Simulation summary

compound  symmetry  case  measured  method  remark  result
Ba2Cu2ThSe5  C2/m, no. 12  -  -  r²SCAN+rVV10 and r²SCAN  -  Fröhlich α (electrons) 1.34; stabilisation energy of the electron polaron 28 meV; electron-polaron mass m_pol 0.66 m0; Fröhlich electron-phonon coupling parameter for holes 1.66; binding energy E_pol of a hole polaron 34 meV; polaron mass for holes 1.0 m0
SrCaCuS3  Cmcm, no. 63  -  -  DFT-r2SCAN  -  absolute value of eQV_zz/h at the calcium nucleus 0.543 MHz; maximum calcium nuclear quadrupole resonance (NQR) frequency 0.115 MHz; Vzz at the Cu nucleus -6.79 ×10²¹ V/m²; asymmetry parameter of the electric field gradient at Cu 0.50; absolute value of eQV_zz/h at the copper nucleus 36.1 MHz; maximum copper nuclear quadrupole resonance (NQR) frequency 18.8 MHz
Ba3Al2Sb4  Pnma, no. 62  -  -  r²SCAN+rVV10  -  electron DOS effective mass 1.6 m0; effective conduction band density of states (300 K) 5.1e+19 cm⁻³; gap to the next-higher conduction band 0.00 eV; hole effective mass mp* 0.67 m0; density of states effective mass of holes 0.73 m0; NV (300 K) 1.6e+19 cm⁻³
Hf3NbN4  Pmmm  -  -  DFT-r2SCAN  -  mean atomic volume 11.3 Å³/atom
Zn2MoSiN4  R3m, no. 160  -  -  DFT-r2SCAN  -  mean atomic volume 10.5 Å³/atom
Dy2MgTiO6  P2_1/c, no. 14  gap: G0W0  -  the Bethe-Salpeter equation (on r²SCAN's bands)  -  S1 exciton binding energy (BSE) 1.049 eV; energy of the first non-dark singlet exciton relative to the lowest singlet 0.000 meV; energy of the lowest singlet exciton relative to the lowest triplet 192.4 meV
Mg3RhSn2  Immm  -  -  DFT-r2SCAN  -  formation energy per atom -0.32 eV atom⁻¹
K2Mn(SO4)2·2H2O  P-1, no. 2  -  -  vdW-DF3-opt2  in its own antiferromagnetic order  magnetic moment per atom 0.00 μB/atom
Ruddlesden-Popper SrSm2Al2O7  -  -  shear modulus = 109.1 GPa (polycrystal, sound velocity), Young's modulus = 252.3 GPa (polycrystal, 94.8% dense, sound velocity), Poisson's ratio = 0.223 (polycrystal, sound velocity), bulk modulus = 159.8 GPa (polycrystal, sound velocity)  DFT-r2SCAN  -  modulus of rigidity (G) 114 GPa; Young modulus 285 GPa; lateral contraction ratio ν 0.25; theoretical density 6.71 g/cm³; bulk modulus B 189 GPa; universal elastic anisotropy (AU) 0.31
PtSiSb  Pbca, no. 61  electrons  -  HSE06 with spin–orbit coupling  -  thermopower S with 1e+18 carriers/cm³ at 900 K 118 uV/K; thermopower S with 1e+19 carriers/cm³ at 900 K -12 uV/K; thermopower S with 1e+20 carriers/cm³ at 900 K -220 uV/K; thermopower S with 1e+21 carriers/cm³ at 900 K -112 uV/K
GaN  P4_2/mnm, no. 136  for T = 300 K  -  DFT-r2SCAN  -  phonon frequency below which 50% of the heat is carried for a grain size of 100 nm 149 cm-1; phonon frequency below which 90% of the heat is carried for a grain size of 100 nm 247 cm-1
double perovskite Ca3TeO6  -  Sb_Te, in the growth regime where the defect forms most readily  -  r²SCAN with HSE06 band edges  further charges may be stable  formation energy E_f of the defect with charge 0 for a Fermi level at the top of the valence band 0.91 eV; formation energy E_f of the defect with charge -1 for a Fermi level at the top of the valence band 2.29 eV
CeMn(PO4)2  P-3m1, no. 164  -  -  DFT-HSE06  -  calculated lowest direct bandgap 1.15 eV
Ag3Mn(PO4)2  P-1, no. 2  -  -  r²SCAN+U  -  me* 13.00 m0
K3VO4  I-42m, no. 121  -  -  DFT-r2SCAN  -  number of 3p electrons per potassium atom in filled states 6.0; K 3p-band center vs. VBM (occupied states) -11.91 eV; number of 3d electrons per vanadium atom in filled states 3.0; V 3d-band center vs. VBM (occupied states) -2.44 eV; number of 2p electrons per oxygen atom in filled states 5.0; O 2p-band center vs. VBM (occupied states) -1.36 eV
BaVF5  P2_12_12_1, no. 19  -  -  r²SCAN+U shifted to the HSE06 gap  -  long-wavelength index of refraction 1.55; optical permittivity ε_opt 2.41; real part of the complex refractive index at 589 nm 1.56; double refraction at long wavelengths 0.031; birefringence (λ = 589 nm) 0.033; V-number 75
Hf2ZrGa  P4/mmm, no. 123  -  -  DFT-r2SCAN  -  resistivity × MFP, worst axis 13.5 ×10⁻¹⁶ Ω m²
Ba6Sn2NI  P21/c  -  -  HSEsol  -  calculated band gap 0.89 eV
AgBiZrS4  Imma, no. 74  for T = 300 K  -  DFT-r2SCAN  -  cubic anharmonic force as a percentage of the harmonic force at classical thermal displacements 21; percent 4-phonon contribution to τ⁻¹ of heat-carrying phonons 14; percent of lattice heat conduction due to interband phonon tunneling 13
Ti3Mo2Ir  Cmmm, no. 65  -  -  DFT-r2SCAN  -  DOS at EF with SOC 0.83 per eV per atom
Cu(SCN)2  P-1, no. 2  -  -  r²SCAN+rVV10 and HSE06  -  optical permittivity ε_opt 4.36; ε0 − ε∞ 2.23; index of refraction (n) 2.09; refractive index anisotropy (Δn) 0.894; R (below Eg) 0.124; electronic polarizability 14.7 Å³ per formula unit
Ba2HfTiN4  P4mm, no. 99  -  -  DFT-r2SCAN  -  calculated derivative of the smallest direct gap with respect to ln V 1.07 eV; bulk modulus B 107 GPa
HfZr2S3Se3  P3m1, no. 156  same cell size and shape as TiZr2S3Se3  -  DFT-HSE06  -  calculated minimum direct band gap 1.961 eV
ZrCuAuAl  P-6m2, no. 187  -  -  DFT-r2SCAN  -  number of 3p electrons per aluminum atom in filled states 2.7; barycentre of the filled part of the Al 3p band referenced to the Fermi energy -3.37 eV
NaSc3S4  R-3m, no. 166  (01-15) facet  -  DFT-r2SCAN  -  surface energy γ 0.67 J m-2
AlHf2NbO8  I-4m2, no. 119  (001) in-plane biaxial strain of -1.6%  -  DD-RSH-CAM  -  calculated band gap 5.19 eV
CsCuRhF6  Imma, no. 74  -  -  r²SCAN+U  -  Vzz at the Cs nucleus 4.54 ×10²¹ V/m²; asymmetry parameter of the electric field gradient at Cs 0.04; absolute value of eQV_zz/h at the cesium nucleus 0.377 MHz; maximum cesium nuclear quadrupole resonance (NQR) frequency 0.081 MHz; Vzz at the Cu nucleus 29.1 ×10²¹ V/m²; asymmetry parameter of the electric field gradient at Cu 0.03
Gd4Zr3O12  P1  -  -  r²SCAN and HSE06  signs depend on the cell's orientation  d11 0.0 pC/N; d12 -0.4 pC/N; d13 -0.9 pC/N; d14 0.9 pC/N; d15 1.1 pC/N; d16 1.1 pC/N
CsTl3Te2  Immm, no. 71  -  -  r²SCAN+rVV10  -  Vzz at the Cs nucleus -3.12 ×10²¹ V/m²; asymmetry parameter of the electric field gradient at Cs 0.90; absolute value of eQV_zz/h at the cesium nucleus 0.259 MHz; maximum cesium nuclear quadrupole resonance (NQR) frequency 0.051 MHz
GaAs  -  -  -  the study of doping limits (r²SCAN+rVV10, against HSE06's band edges)  -  p-type pinning energy relative to the VBM -0.93 eV; n-type doping limit below the conduction band minimum -0.225 eV
YNiGa  Pnma, no. 62  -  -  r²SCAN+rVV10  -  theoretical density 6.83 g/cm³; formation energy with respect to competing phases -28 meV atom⁻¹; cohesive energy of the solid 4.76 eV atom⁻¹; density of states at the Fermi energy 0.59 per eV per atom
Co2Pd  I4/mmm, no. 139  -  -  DFT-r2SCAN  -  minimum Co–Co interatomic distance 2.37 Å; first-neighbor distance r(Co–Pd) 2.63 Å